First-principles data

Zn$_{3}$STe$_{2}$ (#156), +0.5% [1$\bar{1}$00] uniaxial strain
functional: DFT (r2SCAN)
volume: 25.5 Å³/atom

RbCl (110) [Fm$\bar{3}$m]/BaO (100) [Fm$\bar{3}$m]
functional: r2SCAN+rVV10
work of separation: 0.332 J/m²
shortest distance across: 2.95 Å
interface dipole: 0.409 eV

Na (111) [Im$\bar{3}$m]/Bi$_{2}$TeO$_{6}$ (110) [Cmce]
functional: r2SCAN+rVV10
shortest distance across: 2.18 Å
interface dipole: -1.91 eV

TiNiCuAl (#216), at 8 GPa
functional: PET-OMAD-S (machine-learned potential)
volume: 12.2 Å³/atom

Ni4Pt3 (Immm)
functional: DFT (r2SCAN)
unscreened plasma energy of free electrons: 6.13 eV
least unscreened plasma energy over polarisations: 5.47 eV
plasmonic quality −ε1/ε2 at 633 nm: 0.69
sunlight absorbed by an opaque piece: 27 %
daylight through a 10 nm film: 19 %
width of hyperbolic range: 0.00 eV

rocksalt VC
functional: DFT (r2SCAN)
bulk modulus: 323 GPa

AgZn$_{2}$AlO$_{4}$ (#121), temperature: 300 K
functional: DFT (r2SCAN)
lattice thermal conductivity (a): 4.5 W/(m K)
lattice thermal conductivity (b): 4.5 W/(m K)
lattice thermal conductivity (c): 3.7 W/(m K)

Ca$_{2}$Pd$_{6}$C (#225)
functional: DFT (r2SCAN)
shear modulus: 42 GPa
Young's modulus: 114 GPa

C$_{12}$H$_{32}$O$_{22}$Yb$_{2}$ (#2)
functional: r2SCAN+rVV10
electron density of states mass: 20 m_e
effective density of conduction states at 300 K: 2.2e+21 per cm³
distance to the next conduction band of its spin: 0.01 eV
distance to the conduction bottom of the other spin: 4.30 eV
hole density of states mass: 18 m_e
effective density of valence states at 300 K: 1.9e+21 per cm³

Y$_{2}$ScIn$_{2}$ (#127)
functional: DFT (r2SCAN)
interband ε2 (3 eV): 7.6
interband ε2 (5 eV): 11

HfZrAl6 (I4mm)
functional: DFT (r2SCAN)
mean Bader basin volume (Hf): 17.1 Å³
mean Bader basin volume (Zr): 16.5 Å³
mean Bader basin volume (Al): 17.1 Å³

Pd$_{3}$Bi$_{2}$Se$_{2}$ (#12), -1.5% [001] uniaxial strain
functional: DFT (r2SCAN)
calculated band gap: 0.00 eV
measured: unstrained Pd3Bi2Se2 (C2/m): band gap 0 eV (a metal, no gap)